tetragonal GaLaPt2Sc (space group No. 119) by r2SCAN → theoretical electronic band gap 0.00 eV
monoclinic Cl5FePd (space group No. 15) by r2SCAN+U+rVV10 → conduction-band mass along the layers 0.94 m_e, electron effective mass for density of states calculations 3.9 m_e, N_c at 300 K 2e+20 cm^-3, energy offset of the next same-spin conduction band 0.01 eV, hole effective mass 5.2 m_e, intralayer hole effective mass 6.9 m_e
monoclinic N2SiSr (space group No. 14), vacant Si site by r2SCAN with HSE06 band edges → number of unpaired electrons in the +2 charge state 0.00, number of unpaired electrons in the +1 charge state 1, number of unpaired electrons in the 0 charge state 0.00, number of unpaired electrons in the -1 charge state 1, number of unpaired electrons in the -3 charge state 1, number of unpaired electrons in the -4 charge state 0.00
stannite-type Cu2Se4SiZn, conduction electrons by r2SCAN + SOC (remark: The undoped crystal's own electrons and holes change the coefficient by 10 μV/K or more up to 10¹⁸ per cm³ at 900 K, and the second set's often at heavier doping and lower temperature too. Those values hang on the gap, and on giving electrons and holes the same relaxation time. r2SCAN usually makes a gap too narrow. HSE06 gives these bands a gap of 1.50 eV) → max. power factor/τ (T = 300 K) 3.6 ×10¹⁰ W/(m K² s), max. power factor/τ (T = 600 K) 13 ×10¹⁰ W/(m K² s), max. power factor/τ (T = 900 K) 27 ×10¹⁰ W/(m K² s)
La6BiO12 (space group R-3) by r2SCAN → maximum magnetic moment on an individual atom 0.16 μ_B, volume magnetization μ_0M 0.04 T, unsigned degree of spin polarisation at E_F 99 %, E(lowest non-FM order) − E(FM) 11 meV per magnetic atom
tetragonal B3Cr5 (0 0 1) (space group No. 140), outermost layer B, subsurface 2 Cr and, on the other side, outermost layer 2 Cr, subsurface CrB2 by r2SCAN → average surface formation energy 3.64 J/m^2, mean tensile surface stress averaged over in-plane directions 0.4 N/m
orthorhombic Se4SnZr (space group No. 44) by r2SCAN+rVV10 → ⟨V_Bader⟩(Zr) 13.4 Å³, ⟨V_Bader⟩(Sn) 26.4 Å³, ⟨V_Bader⟩(Se) 29.8 Å³
orthorhombic Cu2GaYZn (space group No. 44) by r2SCAN → G-modulus 16.5 GPa, E 46.9 GPa, Poisson coefficient 0.42, volumetric mass density 6.94 g/cm3, modulus of hydrostatic compression 95.0 GPa, A_U 26
orthorhombic BiCa2Na3O6 (space group No. 70) by r2SCAN → highest polar LO phonon frequency 561 1/cm
hexagonal Pd2SbTe2 (space group No. 194), antimony-121 Mössbauer spectra by r2SCAN+rVV10 → δ(Sb) relative to InSb -0.86 mm/s, Sb Mössbauer quadrupole coupling constant e²qQ -6.93 mm/s, V_zz(Sb) 15.8 ×10²¹ V/m², Sb quadrupolar asymmetry parameter η_Q 0.00
orthorhombic Ir2NbSb2Y (space group No. 31) by r2SCAN → elastic constant C44 63.9 GPa, elastic constant C55 69.3 GPa, elastic constant C66 65.1 GPa
triclinic C22H28Ag2N4O10S2 (space group No. 2) by HSE06 → theoretical electronic band gap 3.21 eV
rhombohedral BiIRaSr (space group No. 160) by r2SCAN+rVV10 → average electron effective mass 0.41 m_e
tetragonal AlMoTi2 (space group No. 123) by r2SCAN → mean imaginary dielectric constant ε₂ due to interband transitions at wavelengths of 800 to 2500 nm 30
tetragonal GaMg5Pd4 (space group No. 123) by r2SCAN → bulk modulus B_0 90 GPa
rhombohedral AlAu4Mg2Zn (space group No. 166) by r2SCAN → interband imaginary permittivity ε″ at 0.5 eV 68, interband imaginary permittivity ε″ at 0.75 eV 33, interband imaginary permittivity ε″ at 1 eV 19, interband imaginary permittivity ε″ at 1.25 eV 20, interband imaginary permittivity ε″ at 1.5 eV 18, interband imaginary permittivity ε″ at 2 eV 28
trigonal AsCsKNa (space group No. 164) by PBEsol → lowest Γ-point phonon frequency excluding acoustic modes (imaginary reported as negative) 41.18 1/cm
monoclinic Ba2O5U (space group No. 15) by r2SCAN → Ba 5p orbital occupancy per atom 5.9, barium 5p band centre (filled states only, valence band top at zero) -10.51 eV, U 6d orbital occupancy per atom 1.8, uranium 6d band centre (filled states only, valence band top at zero) -2.78 eV, U 5f orbital occupancy per atom 2.5, uranium 5f band centre (filled states only, valence band top at zero) -1.54 eV
orthorhombic Cu2FeS4Si (space group No. 31) by r2SCAN → rate of change of the top mode's frequency with pressure 6.1 cm-1/GPa, Grueneisen coefficient of the highest-lying vibrational mode 1.02, minimum mode Grüneisen parameter for frequencies at or above 50 cm-1 -1.3, bulk modulus (K) 85 GPa
hexagonal Ba4Nb2O9 (space group No. 176), Cl atom occupying an O lattice site, Wyckoff site 12i, x = 0.11, y = 0.36, z = 0.61 by DD-RSH-CAM → trap level E_t − E_v (0/+1) 4.79 eV, trap depth E_c − E_t (0/+1) 1.95 eV, trap level E_t − E_v (-1/0) 5.34 eV, trap depth E_c − E_t (-1/0) 1.40 eV
CGaMo2 MAX phase, ε_[1-100] = -2%, uniaxial by PET-OMat-S (machine-learned potential) → lowest Γ-point phonon frequency excluding acoustic modes (imaginary reported as negative) 73.51 1/cm
monoclinic CaO5SiSn (1 1 0) (space group No. 15), outermost layer O, subsurface CaSiO by r2SCAN → filled surface-state level above E_v 1.10 eV, unoccupied surface-state position below the conduction band edge 0.32 eV, average surface stress (f_xx + f_yy)/2 (positive in tension) 2.0 N/m
Ba2BiNbO6 (space group R-3) by HSE06 → theoretical electronic band gap 3.17 eV [experiment: Ba2BiNbO6 (double perovskite, R-3): band gap = 2.8 eV (film, 300 K, UV-vis-NIR absorption)]
tetragonal I4STl6 (space group No. 128) by vdW-DF2 → formation enthalpy -0.70 eV/atom [experiment: formation enthalpy = -595 kJ/mol, or -0.561 eV per atom (at 298 K, by electromotive force measurements)]